* defect chalcopyrite CdAl<sub>2</sub>Te<sub>4</sub> [I-4, no. 82]: PET-OMAD-S (machine-learned potential) lowest optical phonon frequency at Γ (imaginary shown as negative) 50.67 cm-1, directionally averaged linear coefficient of thermal expansion (CTE) at 300 K 8.716 ppm/°C, Grüneisen parameter at 300 K 0.611, C<sub>p</sub> at 300 K 165.27 J/(mol K), entropy (298.15 K) 284.13 J/(mol K)
* FeCoAl<sub>2</sub> [Fm-3m, no. 225], at 15 gigapascals: PET-OMAD-S (machine-learned potential) lowest optical phonon frequency at Γ (imaginary shown as negative) 282.7 cm-1, directionally averaged linear coefficient of thermal expansion (CTE) at 300 K 7.037 ppm/°C, Grüneisen parameter at 300 K 1.629, C<sub>p</sub> at 300 K 83.20 J/(mol K), entropy (298.15 K) 74.48 J/(mol K)
* ordered Nb<sub>0.25</sub>Ta<sub>0.75</sub> [P4/mmm, no. 123]: PBEsol lowest optical phonon frequency at Γ (imaginary shown as negative) 100.8 cm-1, directionally averaged linear coefficient of thermal expansion (CTE) at 300 K 6.842 ppm/°C, Grüneisen parameter at 300 K 1.758, C<sub>p</sub> at 300 K 25.31 J/(mol K), entropy (298.15 K) 39.42 J/(mol K)
* SnSi<sub>5</sub> [P2/m, no. 10]: PET-OMAD-S (machine-learned potential) lowest optical phonon frequency at Γ (imaginary shown as negative) 51.14 cm-1, directionally averaged linear coefficient of thermal expansion (CTE) at 300 K 2.225 ppm/°C, Grüneisen parameter at 300 K 0.325, C<sub>p</sub> at 300 K 125.94 J/(mol K), entropy (298.15 K) 147.84 J/(mol K)
* Al<sub>2</sub>CO [I-42d, no. 122]: r²SCAN lowest optical phonon frequency at Γ (imaginary shown as negative) 280.5 cm-1, directionally averaged linear coefficient of thermal expansion (CTE) at 300 K 4.970 ppm/°C, Grüneisen parameter at 300 K 1.023, C<sub>p</sub> at 300 K 65.88 J/(mol K), entropy (298.15 K) 49.24 J/(mol K)
* LaRhTe [F-43m]: r²SCAN lowest optical phonon frequency at Γ (imaginary shown as negative) 82.49 cm-1, directionally averaged linear coefficient of thermal expansion (CTE) at 300 K 16.63 ppm/°C, Grüneisen parameter at 300 K 2.914, C<sub>p</sub> at 300 K 76.35 J/(mol K), entropy (298.15 K) 133.65 J/(mol K)
* cubic LiZnSb: PBEsol lowest optical phonon frequency at Γ (imaginary shown as negative) 153.6 cm-1, directionally averaged linear coefficient of thermal expansion (CTE) at 300 K 16.91 ppm/°C, Grüneisen parameter at 300 K 1.310, C<sub>p</sub> at 300 K 70.95 J/(mol K), entropy (298.15 K) 104.70 J/(mol K)
* α-PbO2-type CaCl<sub>2</sub>: PET-OMAD-S (machine-learned potential) lowest optical phonon frequency at Γ (imaginary shown as negative) 44.01 cm-1, directionally averaged linear coefficient of thermal expansion (CTE) at 300 K 8.899 ppm/°C, Grüneisen parameter at 300 K 0.542, C<sub>p</sub> at 300 K 71.28 J/(mol K), entropy (298.15 K) 111.54 J/(mol K) [experimental value: CaCl2 (Pnnm): linear thermal expansion coefficient 22.3 10⁻⁶/K (300 to 463 K), heat capacity 76.2 J/(mol K) (293 K), standard entropy 104.6 J/(mol K)]
* BaSr<sub>2</sub>S<sub>3</sub> [P-3m1, no. 164]: PET-OMAD-S (machine-learned potential) lowest optical phonon frequency at Γ (imaginary shown as negative) 73.16 cm-1, directionally averaged linear coefficient of thermal expansion (CTE) at 300 K 14.32 ppm/°C, linear thermal expansion coefficient perpendicular to the c axis at 300 K 17.23 ppm/°C, c-axis coefficient of thermal expansion (CTE) at 300 K 8.497 ppm/°C, Grüneisen parameter at 300 K 1.460, C<sub>p</sub> at 300 K 145.62 J/(mol K)
* GaAl<sub>5</sub>N<sub>6</sub> [P31m, no. 157]: PBEsol lowest optical phonon frequency at Γ (imaginary shown as negative) 202.3 cm-1, ε<sub>∞</sub> (isotropic average) 4.744, directionally averaged linear coefficient of thermal expansion (CTE) at 300 K 3.206 ppm/°C, Grüneisen parameter at 300 K 0.783, C<sub>p</sub> at 300 K 188.6 J/(mol K), entropy (298.15 K) 133.7 J/(mol K)
* PbSi<sub>4</sub>C<sub>5</sub> [I-4, no. 82]: r²SCAN lowest optical phonon frequency at Γ (imaginary shown as negative) 190.2 cm-1, directionally averaged linear coefficient of thermal expansion (CTE) at 300 K 2.929 ppm/°C, Grüneisen parameter at 300 K 0.821, C<sub>p</sub> at 300 K 147.8 J/(mol K), entropy (298.15 K) 112.4 J/(mol K)
* PtNiAl2 [Fm-3m]: PBEsol lowest optical phonon frequency at Γ (imaginary shown as negative) 121.2 cm-1, directionally averaged linear coefficient of thermal expansion (CTE) at 300 K 12.45 ppm/°C, Grüneisen parameter at 300 K 2.412, C<sub>p</sub> at 300 K 94.56 J/(mol K), entropy (298.15 K) 126.28 J/(mol K)
* wurtzite ZnSe [P63mc]: PET-OMAD-S (machine-learned potential) lowest optical phonon frequency at Γ (imaginary shown as negative) 54.42 cm-1, directionally averaged linear coefficient of thermal expansion (CTE) at 300 K 8.921 ppm/°C, linear thermal expansion coefficient perpendicular to the c axis at 300 K 8.994 ppm/°C, c-axis coefficient of thermal expansion (CTE) at 300 K 8.775 ppm/°C, Grüneisen parameter at 300 K 0.969, C<sub>p</sub> at 300 K 47.70 J/(mol K) [experimental value: ZnSe (F-43m): linear thermal expansion coefficient 7.7 10⁻⁶/K, linear thermal expansion coefficient 7.2 10⁻⁶/K (CVD), Grüneisen parameter 0.75 (high-temperature value, thermal expansion), heat capacity 48.4 J/(mol K) (Kodak Irtran 4); ZnSe (sphalerite, F-43m): linear thermal expansion coefficient 7.8 10⁻⁶/K]
* Al<sub>2</sub>B<sub>3</sub>N<sub>5</sub> [Imm2, no. 44]: PET-OMAD-S (machine-learned potential) lowest optical phonon frequency at Γ (imaginary shown as negative) 246.0 cm-1, directionally averaged linear coefficient of thermal expansion (CTE) at 300 K 2.554 ppm/°C, Grüneisen parameter at 300 K 0.804, C<sub>p</sub> at 300 K 121.0 J/(mol K), entropy (298.15 K) 69.47 J/(mol K)
* Be<sub>4</sub>CdSSe<sub>4</sub> [Imm2, no. 44]: r²SCAN lowest optical phonon frequency at Γ (imaginary shown as negative) 64.14 cm-1, directionally averaged linear coefficient of thermal expansion (CTE) at 300 K 6.876 ppm/°C, Grüneisen parameter at 300 K 0.843, C<sub>p</sub> at 300 K 207.6 J/(mol K), entropy (298.15 K) 246.5 J/(mol K)
* ScSe [P6<sub>3</sub>/mmc, no. 194]: PBEsol lowest optical phonon frequency at Γ (imaginary shown as negative) 159.4 cm-1, directionally averaged linear coefficient of thermal expansion (CTE) at 300 K 11.62 ppm/°C, linear thermal expansion coefficient perpendicular to the c axis at 300 K 12.10 ppm/°C, c-axis coefficient of thermal expansion (CTE) at 300 K 10.67 ppm/°C, Grüneisen parameter at 300 K 1.564, C<sub>p</sub> at 300 K 48.50 J/(mol K)
* TiOsTe [F-43m]: r²SCAN lowest optical phonon frequency at Γ (imaginary shown as negative) 188.3 cm-1, directionally averaged linear coefficient of thermal expansion (CTE) at 300 K 6.684 ppm/°C, Grüneisen parameter at 300 K 1.746, C<sub>p</sub> at 300 K 70.41 J/(mol K), entropy (298.15 K) 92.79 J/(mol K)
* AgCuAl<sub>2</sub>S<sub>4</sub> [I-42m, no. 121]: r²SCAN lowest optical phonon frequency at Γ (imaginary shown as negative) 70.28 cm-1, directionally averaged linear coefficient of thermal expansion (CTE) at 300 K 6.575 ppm/°C, Grüneisen parameter at 300 K 0.864, C<sub>p</sub> at 300 K 175.36 J/(mol K), entropy (298.15 K) 230.48 J/(mol K)
* ordered In<sub>0.5</sub>Al<sub>0.5</sub>As<sub>0.25</sub>P<sub>0.75</sub> [P-4m2, no. 115]: PBEsol lowest optical phonon frequency at Γ (imaginary shown as negative) 58.25 cm-1, directionally averaged linear coefficient of thermal expansion (CTE) at 300 K 3.968 ppm/°C, Grüneisen parameter at 300 K 0.555, C<sub>p</sub> at 300 K 44.14 J/(mol K), entropy (298.15 K) 56.68 J/(mol K)
* KAuTe [P63/mmc]: PBEsol lowest optical phonon frequency at Γ (imaginary shown as negative) 29.15 cm-1, directionally averaged linear coefficient of thermal expansion (CTE) at 300 K 26.43 ppm/°C, linear thermal expansion coefficient perpendicular to the c axis at 300 K 9.160 ppm/°C, c-axis coefficient of thermal expansion (CTE) at 300 K 60.96 ppm/°C, Grüneisen parameter at 300 K 1.419, C<sub>p</sub> at 300 K 75.96 J/(mol K)
* GaB<sub>2</sub>NSb<sub>2</sub> [P3m1, no. 156]: r²SCAN lowest optical phonon frequency at Γ (imaginary shown as negative) 72.45 cm-1, directionally averaged linear coefficient of thermal expansion (CTE) at 300 K 7.430 ppm/°C, linear thermal expansion coefficient perpendicular to the c axis at 300 K 8.786 ppm/°C, c-axis coefficient of thermal expansion (CTE) at 300 K 4.718 ppm/°C, Grüneisen parameter at 300 K 1.198, C<sub>p</sub> at 300 K 115.14 J/(mol K)
* Ag3In [P-6m2]: PBEsol lowest optical phonon frequency at Γ (imaginary shown as negative) 56.37 cm-1, directionally averaged linear coefficient of thermal expansion (CTE) at 300 K 21.57 ppm/°C, linear thermal expansion coefficient perpendicular to the c axis at 300 K 25.97 ppm/°C, c-axis coefficient of thermal expansion (CTE) at 300 K 12.78 ppm/°C, Grüneisen parameter at 300 K 2.714, C<sub>p</sub> at 300 K 103.60 J/(mol K) [experimental value: Ag3In (alloy, P63/mmc): linear thermal expansion coefficient 18.63 10⁻⁶/K (343 to 523 K, thermomechanical analysis)]
* Pt<sub>2</sub>Si [Fm-3m, no. 225]: PBEsol lowest optical phonon frequency at Γ (imaginary shown as negative) 163.3 cm-1, directionally averaged linear coefficient of thermal expansion (CTE) at 300 K 7.876 ppm/°C, Grüneisen parameter at 300 K 2.204, C<sub>p</sub> at 300 K 70.44 J/(mol K), entropy (298.15 K) 97.86 J/(mol K)
* AgAlSiS4 [I-4]: PBEsol lowest optical phonon frequency at Γ (imaginary shown as negative) 67.35 cm-1, ε<sub>∞</sub> (isotropic average) 6.061, directionally averaged linear coefficient of thermal expansion (CTE) at 300 K 9.010 ppm/°C, Grüneisen parameter at 300 K 0.670, C<sub>p</sub> at 300 K 150.01 J/(mol K), entropy (298.15 K) 192.08 J/(mol K)